Calculated properties

1. calcium zinc phosphide CaZnP (C2/m, no. 12): DFT (r2SCAN) root-mean-square displacement of Ca along one axis at 0 K 0.052 angstrom, root-mean-square displacement of Zn along one axis at 0 K 0.047 angstrom, root-mean-square displacement of P along one axis at 0 K 0.051 angstrom
2. KPtGa4Ge2 (R-3m), (0001) surface: r2SCAN+rVV10 work function Φ 1.58 eV
3. dicobalt carbide (Pnnm, no. 58): DFT (r2SCAN) NN Co–C separation 1.89 angstrom
4. CdZnSeS (P3m1, no. 156), T/K = 300: DFT (r2SCAN) median phonon MFP for thermal transport 130 nm, median group velocity of heat-carrying phonons 1.8 km/s, median τ of heat-carrying phonons 69 ps
5. amorphous Sb15Ge11Te74: r2SCAN with HSE06's shift (remark: a learned potential made the glass; this method failed a lab check: Tauc gap, between like materials) theoretical Eg (Tauc) 0.628 eV
6. Mg2NiIrAs2 (Ibam): DFT (r2SCAN) modulus of the Ni atomic spin moment with SO coupling 0.29 Bohr magnetons
7. Ba2Cu2CoO2S2 (I4/mmm, no. 139): r2SCAN and PBEsol+U highest LO frequency of the IR-active modes 488 cm^-1
8. strontium zirconate (Pnma, no. 62): B3LYP V/N 14.1 A^3/atom [measured: volume = 13.79 Å³/atom (diffraction)]
9. Ta6C3N (R-3, no. 148): DFT (r2SCAN) V/N 12.7 A^3/atom
10. A15 trivanadium silicide (Pm-3n, no. 223), (111) face: DFT (r2SCAN) surface energy γ 2.60 J/m²
11. yttrium magnesium palladium silicide Y3Mg3PdSi2 (P-62m, no. 189): DFT (r2SCAN) shear modulus 53.3 GPa, elastic modulus 130 GPa, transverse contraction ratio 0.22, crystal density 4.31 g/cm³, hydrostatic bulk modulus 77.0 GPa, elastic anisotropy index Aᵁ 0.46
12. NbZrTa2Si2 (Fmm2): PET-MAD-S 1.6 (machine-learned potential) lowest Γ-point phonon frequency excluding acoustic modes (imaginary reported as negative) 115.4 cm^-1
13. C15H11BF2N2 (C2/c, no. 15): r2SCAN + SOC valence-band spin splitting Δv 0.00 meV, spin-splitting parameter α of the valence band 0.00 eV Å, conduction-band spin splitting 0.00 meV, spin-splitting coefficient α for conduction electrons 0.00 eV Å
14. lithium silver protactinium selenide Li2AgPaSe4 (P2/m, no. 10): DFT (r2SCAN) energy above the convex hull 35 meV per atom, cohesion energy 4.04 eV/atom, crystal density 6.20 g/cm³, E_form (SOC) -1.237 eV/atom
15. Li2MgCl4 (Cmmm): SCAN+rVV10 V/N 18.7 A^3/atom
16. MnPtZn2 (Fm-3m): DFT (r2SCAN) magnetization 0.81 T, P(EF) 2 %
17. silver nickel selenide AgNiSe2 (P6_3/mmc, no. 194): DFT (r2SCAN) density of states at the Fermi level 0.44 per eV per atom
18. Hg0.5625Cd0.4375S/Zn0.4375Mg0.5625Se interface, coherently strained to (110)-oriented InP: HSE06 + SOC conduction band step from Hg0.5625Cd0.4375S to Zn0.4375Mg0.5625Se 1.437 eV, valence band step from Zn0.4375Mg0.5625Se to Hg0.5625Cd0.4375S 0.307 eV, theoretical Eg(Hg0.5625Cd0.4375S) 1.044 eV, theoretical Eg(Zn0.4375Mg0.5625Se) 2.787 eV
19. titanium nitride Ti3N2 (R-3c, no. 167): PBEsol+DMFT at 600 K, paramagnetic mass enhancement m*/m from DFT+DMFT 1.17, DMFT Sommerfeld coefficient per mole of formula units 5.6 mJ/(mol K²), instantaneous local moment (DFT+DMFT) 1.52 Bohr magnetons, long-time local moment from DMFT 0.09 Bohr magnetons, Eg (DMFT, paramagnetic) 0.0 eV
20. AgAl3As2Se2 (P-4m2, no. 115), (114) face, terminated by AgAl3As2Se2 over AgAl3As2Se2: DFT (r2SCAN) surface energy γ 0.61 J/m²
21. Sr2Pd4In3Sn (P-4m2): DFT (r2SCAN) unscreened free-electron (Drude) plasma energy 4.62 eV, unscreened plasma energy (minimum over polarisation directions) 3.37 eV, lowest plasmon excitation energy 10.51 eV, localized surface plasmon resonance quality factor −ε1/ε2 at 633 nm 1.5, αs (opaque sample) 28 %, visible light transmittance of a 10 nm film 44 %
22. intermetallic Y2Sc3Rh2 (C2/m, no. 12): DFT (r2SCAN) V/N 23.0 A^3/atom
23. CH7N7O4 (Pc, no. 7), under 1.5 GPa: DD-r2SCANH theoretical band gap 5.60 eV
24. sodium tetrasulfide (I-42d, no. 122), phosphorus-for-sulfur substitution, 16e (0.12, 0.65, 0.65): hybrid DFT (HSE06) (+/0) charge transition level above the VBM 0.77 eV, (+/0) charge transition level below the CBM 2.32 eV, (0/-) charge transition level above the VBM 1.34 eV, (0/-) charge transition level below the CBM 1.76 eV
25. C4H8Br2CdN8 (P21/c): r2SCAN+rVV10 shifted to the HSE06 gap zero-frequency electronic refractive index 1.80, high-frequency dielectric constant 3.24, real part of the complex refractive index at 589 nm 1.84, birefringence in the long-wavelength limit 0.363, birefringence value (Δn) at λ = 589 nm 0.396, Vd 29
26. gold antimonide Au2Sb (Cmcm, no. 63): DFT (r2SCAN) Sb-site Vzz -10.8 ×10²¹ V/m², Sb quadrupolar asymmetry parameter ηQ 0.02, absolute value of eQV_zz/h at the antimony nucleus 141 MHz, position of the highest-frequency peak in the antimony NQR spectrum 42.4 MHz
27. intermetallic Ti3Pd5 (P4/mmm, no. 123), biaxial ε∥ = -1.6%, (110) plane: MEAM (force field) E(ε) − E(0) 8.253 meV per atom, mean in-plane stress σ∥ (positive = tensile) -5.630 GPa
28. Na6MgCl8 Suzuki phase: hybrid DFT (HSE06) theoretical band gap 6.57 eV
29. potassium tantalum chloride K2Ta3Cl9 (C2/m, no. 12): r2SCAN+rVV10 shifted to the HSE06 gap theoretical onset–gap separation (E_onset − E_gap) 0.10 eV, direct-transition absorption onset at α = 10 × 10⁴ cm⁻¹ 2.02 eV, direct-transition absorption coefficient α(589 nm) 44 per μm, theoretical maximum power conversion efficiency of a 0.5 μm thick solar cell from direct absorption 12.6 %
30. K3Ta2AsSe11 (Cc, no. 9): RPBE (remark: it relaxed far from the starting structure) theoretical smallest valence-to-conduction band separation at the same k-point 1.35 eV
31. intermetallic Ba3Ag2Sn2 (C2/m, no. 12): DFT (r2SCAN) real permittivity ε′ at 633 nm 3.2, imaginary part of the dielectric function at 633 nm 15
32. BaCa2ZnF8 (P-1): DFT (r2SCAN) E_form -3.71 eV/atom